Simulation summary

monoclinic Bi2Rh (C2/m, #12); r2SCAN+rVV10; average volume per atom: 25.1 Å3/atom; vs measured: Bi2Rh (P21/c): volume 24.14 Å³/atom (diffraction)
orthorhombic ordered AgTe0.5S0.5 (Pca21, #29); DFT (PBE); average volume per atom: 24.2 Å3/atom